DFT results

With r2SCAN+rVV10, at 300 K with vibrations, we obtain for L12 In<sub>3</sub>Y a V(300 K) from r2SCAN with phonon contributions of 24.52 Å^3/atom. In the lab, it shows a volume of 24.33 Å³/atom (diffraction).
With r2SCAN, at 300 K with vibrations, we obtain for Th3P4-type Nd<sub>3</sub>Te<sub>4</sub> a V(300 K) from r2SCAN with phonon contributions of 31.83 Å^3/atom. Experimentally, it has a volume of 29.95 Å³/atom (diffraction).
With r2SCAN, at 300 K with vibrations, we obtain for hexagonal Tm-Zr compound TmZr<sub>3</sub> in P6<sub>3</sub>/mmc, hexagonal a V(300 K) from r2SCAN with phonon contributions of 24.88 Å^3/atom.
Calculations on SnTi<sub>2</sub>C MAX phase in P6<sub>3</sub>/mmc, hexagonal with r2SCAN, at 300 K with vibrations yield a V(300 K) from r2SCAN with phonon contributions of 15.04 Å^3/atom.